First-principles data

DFT-r2SCAN run on gallium sulfide (Ga₂S₃) (space group Cm), uniaxial strain ε = -0.8% along [001] finished: volume = 24.0 Å³/atom [experimental value: unstrained Ga2S3 (Cc): volume = 21.34 Å³/atom (294 K, diffraction)]
r2SCAN-L run on C14 ZrAl2 (space group P63/mmc) finished: volume = 17.4 Å³/atom
DFT-PBEsol run on strontium platinum silicide (SrPt₃Si) (space group P4mm) finished: volume = 18.3 Å³/atom
PET-MAD-S 1.6+D3(BJ) (machine-learned potential) run on W4Te3Se5 (space group Cm) finished: volume = 22.6 Å³/atom
DFT-r2SCAN run on magnesium palladium oxide (Mg₂PdO₄) (space group Imma) finished: volume = 10.9 Å³/atom
DFT-r2SCAN run on intermetallic Ni₃Pt₄Zn₂ (space group C2/m) finished: volume = 13.3 Å³/atom
DFT-r2SCAN run on La2AgAl3Ge4 (space group P-4m2) finished: volume = 21.2 Å³/atom
DFT-r2SCAN run on Ga₂CuAsS₂ (space group I4̄m2), uniaxial strain ε = -2% along [100] finished: volume = 19.8 Å³/atom
DFT-HSE06 run on sodium lanthanum lithium chloride (NaLaLi₂Cl₆) (space group R3) finished: volume = 24.5 Å³/atom
DFT-HSE06 run on cesium zinc tin telluride (Cs₂ZnSnTe₄) (space group I4̄2m) finished: volume = 39.7 Å³/atom
PET-MAD-S 1.6 (machine-learned potential) run on In8TeSeS2 (space group Pmm2), 2 + 2 superlattice finished: volume = 26.9 Å³/atom
DFT-HSE06 run on SnInTlHgI₄ (space group Cm) finished: volume = 40.9 Å³/atom